Computed values

We ran r2SCAN on B3AsO6 (space group C2) (remark: signs depend on the cell's orientation) and found that its second harmonic generation (SHG) coefficient d$_{14}$ is -1.08 pm/V, its second harmonic generation (SHG) coefficient d$_{22}$ is -1.00 pm/V, its second harmonic generation (SHG) coefficient d$_{23}$ is 0.91 pm/V and its second harmonic generation (SHG) coefficient d$_{16}$ is -0.41 pm/V.
We ran r2SCAN on Ga$_{2}$In$_{4}$Sr$_{3}$ (space group C2/m) and found that its density of states within about 0.2 eV of the Fermi energy is 0.345 states/eV per atom.
We ran r2SCAN on TaRu2 (space group P-3m1) and found that its calculated band-gap energy is 0.00 eV.
When Al$_{2}$Pt$_{2}$LaMg (space group P$\bar{3}$m1) is calculated with HSE06, the V/N is 19.7 A^3/atom.
We ran HSE06 on La2ZnInSe5 (space group Cmc21) and found that its calculated band-gap energy is 0.00 eV.
We ran r2SCAN on SiO$_{2}$(amorphous)/HfO$_{2}$(largely crystalline) with a layer of 75% Yb–25% Ta mixed oxide (remark: a learned potential made the glass) and found that its threshold voltage shift ΔV$_{th}$ is 0.003 V, its thickness added by the inserted layer is 2.681 Å and its energy relative to the crystalline oxide, normalised per cation is 0.156 eV.
We ran r2SCAN on magnesium orthogermanate (space group I$\bar{4}$2d) (lattice fixed to that of Mg$_{2}$SiO$_{4}$) and found that its conduction-band effective mass is 0.37 m0.
We ran HSE06 on Pb$_{\mathrm{Sn}}$ in calcium stannate (space group R$\bar{3}$) (1/8 substitution) and found that its calculated largest gap near E$_{F}$ is 4.256 eV and its calculated occupied-unoccupied gap is 4.256 eV. In the lab, undoped CaSnO3 (R-3) shows a band gap of 4.4 eV (powder, optical absorption).
We ran r2SCAN on AlInCu$_{2}$Pd$_{2}$Ti$_{2}$ (space group P$\bar{4}$m2) and found that its average QTAIM atomic volume of Ti is 10.3 Å3, its average QTAIM atomic volume of Pd is 21.3 Å3, its average QTAIM atomic volume of Cu is 15.4 Å3, its average QTAIM atomic volume of In is 17.7 Å3 and its average QTAIM atomic volume of Al is 8.1 Å3.
We ran r2SCAN+U on Pu$_{3}$BaK$_{2}$O$_{12}$ (space group P$\bar{1}$) and found that its total magnetic moment per atom is 0.11 μB per atom.
When Au$_{5}$MgSr (space group I$\bar{4}$m2) is calculated with r2SCAN, the Au 5d orbital occupancy per atom is 9.8 and the E$_{F}$-referenced center of mass of the occupied Au 5d partial DOS is -4.47 eV.
When sodium lutetium sulfide (space group R$\bar{3}$m) (structure relaxed at the r²SCAN level) is calculated with DD-RSH-CAM with spin-orbit coupling, the calculated band-gap energy is 3.95 eV.
We ran r2SCAN on GaIr$_{4}$Ta$_{3}$ (space group Pmmm) and found that its interband contribution to ε$_{2}$ at 0.5 eV is 62, its interband contribution to ε$_{2}$ at 0.75 eV is 33, its interband contribution to ε$_{2}$ at 1 eV is 20, its interband contribution to ε$_{2}$ at 1.25 eV is 15, its interband contribution to ε$_{2}$ at 1.5 eV is 13 and its interband contribution to ε$_{2}$ at 2 eV is 20.
When a random alloy of NiMn0.5Cu0.5F6 (space group R-3) is calculated with r2SCAN+U, the mean magnitude of m$_{s}$(Ni) inside atomic spheres is 1.92 μB, the mean magnitude of m$_{s}$(Cu) inside atomic spheres is 1.14 μB, the mean magnitude of m$_{s}$(Mn) inside atomic spheres is 2.55 μB and the mean magnitude of m$_{s}$(F) inside atomic spheres is 0.05 μB.
When Zr3Ta (space group Cmcm) is calculated with r2SCAN, the density of states at the Fermi level is 0.83 per eV per atom.
When R-3m KHoS2(10-14) on Pca21 ZrO2(110) is calculated with r2SCAN+rVV10, the ideal work of separation is 1.07 J m⁻², the minimum distance across the interface d$_{min}$ is 2.06 Å and the interfacial dipole is 0.12 eV.
We ran r2SCAN on CrNi2Si3 (space group Pmc21) (remark: metallic, and in good metals electrons carry most of the heat) and found that its Pugh's ratio B/G is 1.77, its longitudinal speed of sound is 7.59 km/s, its transverse sound velocity is 4.31 km/s, its average sound speed v$_{avg}$ is 4.79 km/s, its Debye temperature θ$_{D}$ is 624 K and its minimum lattice thermal conductivity κ$_{min}$ is 1.7 W/(m·K).
When TiMoGe4 (space group C2/m) is calculated with r2SCAN, the Ge 4p orbital occupancy per atom is 2.6 and the E$_{F}$-referenced center of mass of the occupied Ge 4p partial DOS is -3.72 eV.
When MnTaVGe (space group F$\bar{4}$3m) (lattice fixed to that of VCrMnGe) is calculated with SCAN, the spin polarization P close to the Fermi level is 13.85 % and the max. atomic spin moment m$_{s}$ is 2.055 μB.
When Ga$_{4}$Mo (space group Im$\bar{3}$m) is calculated with r2SCAN, the 400–700 nm absorption cross section per volume of a sphere in water in the small-particle limit is 9.0 μm²/μm³ and the 700–1350 nm absorption cross section per volume of a sphere in water in the small-particle limit is 3.0 μm²/μm³.
We ran Boltzmann equation in r2SCAN+U on Sr$_{2}$CoSe$_{3}$O$_{9}$ (space group P$\bar{1}$) (remark: without scattering by spins) and found that its κ$_{L}$,max/κ$_{L}$,min (r2SCAN+U, 300 K) is 1.28, its smallest eigenvalue of the κ$_{lat}$ tensor (r2SCAN+U, T = 300 K) is 1.17 W/(m·K) and its average lattice thermal conductivity at 300 K from the Boltzmann transport equation with r2SCAN+U is 1.31 W/(m·K).
When AlSr$_{2}$Ge$_{3}$ (space group Pnma) is calculated with r2SCAN, the Fermi-level DOS projected onto Sr 4d orbitals (per eV per Sr atom) is 0.20, the Fermi-level DOS projected onto Al 3p orbitals (per eV per Al atom) is 0.030, the Fermi-level DOS projected onto Ge 4s orbitals (per eV per Ge atom) is 0.003 and the Fermi-level DOS projected onto Ge 4p orbitals (per eV per Ge atom) is 0.26.
When SrMn(PO4)2 (space group C2/m) is calculated with r2SCAN+U, the d$_{NN}$(P–O) is 1.51 Å, the d$_{NN}$(Mn–O) is 1.84 Å and the d$_{NN}$(Sr–O) is 2.59 Å.
We ran r2SCAN+rVV10 on Hg$_{3}$Tl$_{10}$Cl$_{16}$ (space group I4/m) and found that its energy above the hull (EAH) is 9 meV per atom, its crystal binding energy relative to isolated atoms is 2.72 eV/atom, its crystallographic density D$_{x}$ is 6.53 g/cc and its formation enthalpy with spin-orbit coupling is -1.047 eV/atom.
When Al$_{4}$MgY (space group F$\bar{4}$3m) is calculated with HISS, the lowest q = 0 optical phonon frequency ν$_{opt}$ (minus sign if imaginary) is 151.7 cm^-1.
When Sn$_{4}$NiPd (space group P4/mmm) is calculated with r2SCAN, the V/N is 21.5 A^3/atom.
We ran r2SCAN+rVV10 on Sc5SnBi4 (space group I4/m) and found that its d$_{NN}$(Sc–Sn) is 2.93 Å and its d$_{NN}$(Sc–Bi) is 2.98 Å.
When Fe$_{2}$NiS$_{3}$ (space group R$\bar{3}$c) is calculated with r2SCAN, the V/N is 15.0 A^3/atom.
We ran HSE06 on SrMnO3 (space group C2221) and found that its calculated E$_{g}$^dir is 3.55 eV. When SrMnO3 (4H hexagonal perovskite, P63/mmc) is measured, the band gap is 2.5 eV (film, UV-Vis transmission).
We ran PBEsol on Ti$_{2}$HfBa$_{3}$O$_{9}$ (space group P$\bar{3}$m1) and found that its conduction-band effective mass is 0.62 m0.
When C$_{20}$H$_{18}$Br$_{2}$O$_{4}$ (space group P$\bar{1}$) is calculated with r2SCAN+rVV10, the average QTAIM atomic volume of C is 9.7 Å3, the average QTAIM atomic volume of H is 6.1 Å3, the average QTAIM atomic volume of O is 15.8 Å3 and the average QTAIM atomic volume of Br is 34.8 Å3.
When cubic ZnSe (110)/tetragonal AlInP$_{2}$ (112) [zincblende (110)], lattice match 2 is calculated with r2SCAN+rVV10 with HSE06 band edges (remark: not checked against measurements), the valence band offset of the film with respect to the substrate is -0.27 eV and the conduction band offset of the film with respect to the substrate is -0.12 eV.